DFT results

1. trilithium vanadate (Li3VO4) [Cmcm]: PET-MAD, harmonic (on a structure that the potential relaxed and DFT didn't) ratio of the lowest phonon gap's upper edge to its lower (1 if there is no gap) by a learned potential 1.37, zero-point energy by a learned potential 77.9 meV per atom, vibrational entropy at 298 K by a learned potential 127.2 J/(mol K), harmonic heat capacity at 298 K by a learned potential 141.6 J/(mol K)
2. AlB2-type yttrium diboride (YB2) [P6/mmm]: DFT-PBEsol mean linear thermal expansion coefficient at 300 K 5.873 10⁻⁶/K, mean Grüneisen parameter at 300 K 1.198, heat capacity at constant pressure at 300 K 54.69 J/(mol K), entropy at 298.15 K 45.69 J/(mol K) [measured: linear thermal expansion coefficient = 9.4 10⁻⁶/K (along a, 300 to 900 K)]
3. Bi3Ag4Mg4Sb [P-43m]: DFT-PBEsol mean linear thermal expansion coefficient at 300 K 16.79 10⁻⁶/K, mean Grüneisen parameter at 300 K 1.829, heat capacity at constant pressure at 300 K 299.8 J/(mol K), entropy at 298.15 K 509.4 J/(mol K)
4. Al2AcLaO6 [Fm-3m]: r2SCAN, harmonic ratio of the lowest phonon gap's upper edge to its lower (1 if there is no gap) by r2SCAN 1.02, zero-point energy by r2SCAN 67.8 meV per atom, vibrational entropy at 298 K by r2SCAN 188 J/(mol K)
5. rock-salt zinc monoxide (ZnO) [Fm-3m]: DFT-PBE mean linear thermal expansion coefficient at 300 K 16.30 10⁻⁶/K, mean Grüneisen parameter at 300 K 2.301, heat capacity at constant pressure at 300 K 45.16 J/(mol K), entropy at 298.15 K 50.72 J/(mol K) [measured: ZnO (Fm-3m): linear thermal expansion coefficient = 15.9 10⁻⁶/K (nanostructure, 298 K, X-ray powder diffraction); ZnO (P63mc): Grüneisen parameter = 0.81; ZnO (wurtzite, P63mc): heat capacity = 40.2 J/(mol K) (298 K), standard entropy = 43.9 J/(mol K)]
6. ScClF2 [P4/mmm]: PBEsol, harmonic, at constant volume harmonic heat capacity at 298 K by PBEsol 87.6 J/(mol K)
7. SnNi2Ag [Fm-3m]: PET-OMAD-S (machine-learned potential) lowest optical phonon at the zone centre (negative if imaginary) 151.9 cm⁻¹, mean linear thermal expansion coefficient at 300 K 14.84 10⁻⁶/K, mean Grüneisen parameter at 300 K 2.380, heat capacity at constant pressure at 300 K 98.40 J/(mol K), entropy at 298.15 K 147.56 J/(mol K)
8. columbium (Nb), 2 GPa: DFT-PBEsol mean linear thermal expansion coefficient at 300 K 7.028 10⁻⁶/K, mean Grüneisen parameter at 300 K 1.676, heat capacity at constant pressure at 300 K 25.02 J/(mol K), entropy at 298.15 K 35.10 J/(mol K) [measured: Nb (Im-3m) at ambient pressure: Grüneisen parameter = 1.59 (298 K, ultrasonic bulk modulus with handbook expansion and heat capacity), heat capacity = 24.5 J/(mol K) (298 K); Nb (bcc, Im-3m) at ambient pressure: linear thermal expansion coefficient = 7.07 10⁻⁶/K, standard entropy = 36.5 J/(mol K) (298 K, uncertain)]
9. PbSiGe2 [P-4m2]: PET-OMAD-S (machine-learned potential) lowest optical phonon at the zone centre (negative if imaginary) 49.61 cm⁻¹, mean linear thermal expansion coefficient at 300 K 7.413 10⁻⁶/K, mean Grüneisen parameter at 300 K 0.816, heat capacity at constant pressure at 300 K 93.24 J/(mol K), entropy at 298.15 K 149.08 J/(mol K)
10. LiBO2 [Pna21]: PET-OMAD, quasi-harmonic to first order, at constant pressure (on a structure that the potential relaxed and DFT didn't) heat capacity at constant pressure at 300 K by a learned potential 56.0 J/(mol K) [measured: LiBO2 (P21/c): heat capacity = 59.8 J/(mol K) (298.15 K)]
11. CsCuZn2Se3 [Ama2], element: Cs: a learned potential, harmonic, at constant volume, on a structure that the potential relaxed and DFT didn't harmonic heat capacity at 298 K by a learned potential 168.0 J/(mol K)
12. GeOs2Se2S [P21], element: Ge: a learned potential, harmonic, on a structure that the potential relaxed and DFT didn't ratio of the lowest phonon gap's upper edge to its lower (1 if there is no gap) by a learned potential 1.1, zero-point energy by a learned potential 41.1 meV per atom, vibrational entropy at 298 K by a learned potential 160.2 J/(mol K), mean frequency of Ge's vibrations by a learned potential 213 cm⁻¹, root-mean-square displacement of Ge along one axis at 298 K by a learned potential 0.061 Å
13. CuAu-type In0.5Ga0.5P: PET-OMAD-S (machine-learned potential) mean linear thermal expansion coefficient at 300 K 4.675 10⁻⁶/K, mean Grüneisen parameter at 300 K 0.606, heat capacity at constant pressure at 300 K 44.84 J/(mol K), entropy at 298.15 K 60.26 J/(mol K)
14. strontiofluorite (strontium difluoride) (SrF2): DFT-PBEsol mean linear thermal expansion coefficient at 300 K 17.73 10⁻⁶/K, mean Grüneisen parameter at 300 K 1.670, heat capacity at constant pressure at 300 K 69.75 J/(mol K), entropy at 298.15 K 81.90 J/(mol K) [measured: linear thermal expansion coefficient = 18.4 10⁻⁶/K (293 K), Grüneisen parameter = 1.65 (high-temperature value, thermal expansion), heat capacity = 70 J/(mol K) (298 K), standard entropy = 82.13 J/(mol K) (298 K)]
15. PaDyN2 [R-3m]: PBEsol, quasi-harmonic to first order, at constant pressure heat capacity at constant pressure at 300 K by PBEsol 88.0 J/(mol K)
16. AlB2-type ZrB2 [P6/mmm]: DFT-PBEsol mean linear thermal expansion coefficient at 300 K 4.653 10⁻⁶/K, mean Grüneisen parameter at 300 K 1.329, heat capacity at constant pressure at 300 K 48.18 J/(mol K), entropy at 298.15 K 34.92 J/(mol K) [measured: linear thermal expansion coefficient = 6.83 10⁻⁶/K (C32), heat capacity = 48.37 J/(mol K) (AlB2 type, 298 K), standard entropy = 35.9 J/(mol K) (298 K)]
17. L12 Rh3Ti: DFT-PBEsol mean linear thermal expansion coefficient at 300 K 8.178 10⁻⁶/K, mean Grüneisen parameter at 300 K 2.202, heat capacity at constant pressure at 300 K 97.48 J/(mol K), entropy at 298.15 K 122.44 J/(mol K)
18. zirconium monoarsenide (ZrAs) [P63/mmc]: a learned potential, quasi-harmonic to first order, at constant pressure, on a structure that the potential relaxed and DFT didn't heat capacity at constant pressure at 300 K by a learned potential 47.2 J/(mol K)
19. rock-salt sodium iodide (NaI), 2 GPa: PET-OMAD-S (machine-learned potential) mean linear thermal expansion coefficient at 300 K 31.01 10⁻⁶/K, mean Grüneisen parameter at 300 K 1.755, heat capacity at constant pressure at 300 K 50.96 J/(mol K), entropy at 298.15 K 90.88 J/(mol K) [measured: NaI (Fm-3m) at ambient pressure: linear thermal expansion coefficient = 45.1 10⁻⁶/K (283 K), Grüneisen parameter = 1.59 (298.15 K, thermodynamic), heat capacity = 54.4 J/(mol K) (289 to 372 K), standard entropy = 98.53 J/(mol K) (298 K)]
20. BeSi2As2 [I-4m2]: PBEsol, quasi-harmonic to first order, at constant pressure heat capacity at constant pressure at 300 K by PBEsol 102.0 J/(mol K)
21. Nb2KRbO6 [Cm]: r2SCAN, harmonic ratio of the lowest phonon gap's upper edge to its lower (1 if there is no gap) by r2SCAN 1.05, zero-point energy by r2SCAN 60.9 meV per atom, vibrational entropy at 298 K by r2SCAN 209 J/(mol K)
22. PbCl2 [Fm-3m]: PET-MAD, harmonic, on a structure that the potential relaxed and DFT didn't ratio of the lowest phonon gap's upper edge to its lower (1 if there is no gap) by a learned potential 1, zero-point energy by a learned potential 19.6 meV per atom, vibrational entropy at 298 K by a learned potential 139.2 J/(mol K) [measured: PbCl2 (Pnma): standard entropy = 136 J/(mol K) (298.15 K, evaluated compilation)]
23. wurtzite GaSb [P63mc]: PET-OMAD-S (machine-learned potential) lowest optical phonon at the zone centre (negative if imaginary) 39.80 cm⁻¹, mean linear thermal expansion coefficient at 300 K 7.148 10⁻⁶/K, thermal expansion coefficient across the c axis at 300 K 7.307 10⁻⁶/K, thermal expansion coefficient along the c axis at 300 K 6.829 10⁻⁶/K, mean Grüneisen parameter at 300 K 0.736, heat capacity at constant pressure at 300 K 47.92 J/(mol K) [measured: GaSb (F-43m): Grüneisen parameter = 0.75 (high-temperature value, thermal expansion), heat capacity = 47.61 J/(mol K); GaSb (cubic, F-43m): linear thermal expansion coefficient = 6.1 10⁻⁶/K (single crystal, 300 K); GaSb (zincblende, F-43m): linear thermal expansion coefficient = 6.9 10⁻⁶/K (300 K)]
24. α-elemental chromium (Cr), 2 GPa: DFT-PBEsol mean linear thermal expansion coefficient at 300 K 6.071 10⁻⁶/K, mean Grüneisen parameter at 300 K 1.595, heat capacity at constant pressure at 300 K 22.46 J/(mol K), entropy at 298.15 K 21.84 J/(mol K) [measured: Cr (Im-3m) at ambient pressure: linear thermal expansion coefficient = 6.12 10⁻⁶/K (293 K), Grüneisen parameter = 1.3, heat capacity = 23.9 J/(mol K) (300 K); Cr (bcc, Im-3m) at ambient pressure: standard entropy = 23.8 J/(mol K) (298 K)]
25. 4H-BaRuO3 [P63/mmc]: PBEsol+DMFT at 600 K magnetic ions' share of the states at the poorer edge of the gap by DMFT, taken as 0 if there is no gap or a wide band sets it 0.0 %, electronic heat capacity coefficient by DMFT 21.0 mJ/(mol K²)
26. PdLaO3 [R-3], double counting: following, kelvin: 600: PBEsol+DMFT at 600 K magnetic ions' share of the states at the poorer edge of the gap by DMFT, taken as 0 if there is no gap or a wide band sets it 0.0 %, electronic heat capacity coefficient by DMFT 23.5 mJ/(mol K²)
27. yttrium orthoscandate (YScO3) [Pnma]: PET-MAD, by thermodynamic integration melting point by a universal potential 2073 K, heat of fusion by a universal potential 98.5 kJ/mol, change of volume on melting by a universal potential 9.9 % [measured: YScO3 (cubic sesquioxide, Ia-3): melting point = 2053 °C]
28. Pb2Cd2TbNa3 [Fmm2]: a learned potential, quasi-harmonic to first order, at constant pressure, on a structure that the potential relaxed and DFT didn't heat capacity at constant pressure at 300 K by a learned potential 202.4 J/(mol K)
29. Pd3Hf2 [P4/mmm]: PET-MAD, harmonic (on a structure that the potential relaxed and DFT didn't) ratio of the lowest phonon gap's upper edge to its lower (1 if there is no gap) by a learned potential 1, zero-point energy by a learned potential 22.1 meV per atom, vibrational entropy at 298 K by a learned potential 205.5 J/(mol K), harmonic heat capacity at 298 K by a learned potential 121.0 J/(mol K)
30. Ag5Ti3Li2 [P4/nmm]: PET-MAD, quasi-harmonic to first order, at constant pressure (on a structure that the potential relaxed and DFT didn't) heat capacity at constant pressure at 300 K by a learned potential 237 J/(mol K)
31. Ga5Au6Ca3 [Immm]: PBEsol, quasi-harmonic to first order, at constant pressure, with the electrons' part, if any heat capacity at constant pressure at 300 K by PBEsol 356 J/(mol K)
32. Cu3Au-type Ir3Zr: DFT-PBEsol lowest optical phonon at the zone centre (negative if imaginary) 142.5 cm⁻¹, mean linear thermal expansion coefficient at 300 K 6.577 10⁻⁶/K, mean Grüneisen parameter at 300 K 2.241, heat capacity at constant pressure at 300 K 98.28 J/(mol K), entropy at 298.15 K 137.52 J/(mol K)